DFT results

monoclinic K$_2$Mo$_3$As$_4$O$_{20}$ (No. 15) by r2SCAN meta-GGA -> calculated minimum direct band gap 3.14 eV
YNbN2 (P63/mmc) by r2SCAN meta-GGA (remark: without LO-TO splitting) -> ω$_{max}$(Γ) 672 cm⁻¹
Co3InSnS2 (R-3m) by r2SCAN meta-GGA -> one-dimensional rms displacement of Co atoms at 298 K 0.072 Å, one-dimensional rms displacement of In atoms at 298 K 0.087 Å, one-dimensional rms displacement of Sn atoms at 298 K 0.096 Å, one-dimensional rms displacement of S atoms at 298 K 0.072 Å
orthorhombic FrCuUTe$_3$ (No. 63) by r2SCAN+rVV10 -> largest sphere-integrated spin magnetic moment 2.17 μ_B
orthorhombic CrMnB$_2$ (No. 38) by r2SCAN meta-GGA -> bulk modulus 258 GPa
rhombohedral NiFe$_2$(PO$_4$)$_3$ (No. 167) by r2SCAN+U -> Ni-3d N(E$_F$) per eV per Ni atom 0.13, Fe-3d N(E$_F$) per eV per Fe atom 0.28, P-3p N(E$_F$) per eV per P atom 0.006, O-2p N(E$_F$) per eV per O atom 0.55
orthorhombic CaMgC$_3$ (No. 31) by Hartree-Fock -> Debye temperature (elastic) 528.0 K
hexagonal SrNiO$_3$ (No. 186), -1.5% biaxial strain parallel to (11$\bar{2}$0) by PET-OMat-S (machine-learned potential) -> strain energy per atom 3.161 meV atom⁻¹, ⟨σ$_∥$⟩ (tension positive) -2.779 GPa
CaCuTeF (P4/nmm), +1.5% biaxial strain in the (001) plane by DFT-LDA -> average volume per atom 18.0 Å3/atom
tetragonal TmAu$_2$ (No. 139) by DFT (PBEsol) -> a 3.634 Å, lattice parameter c 8.847 Å [expt.: a = 3.644, c = 8.896 Å (diffraction)]
orthorhombic SrCaMgSbAs (No. 36), As-site vacancy by r2SCAN+rVV10 with HSE06 band edges -> 300 K emission peak width (FWHM) for capture of a VBM hole by the 0 charge state 0.29 eV
TiTaZn2 (P4/mmm) by r2SCAN meta-GGA -> logarithmic derivative of the magnetic moment with respect to volume 1.00, inverse volume compressibility 141 GPa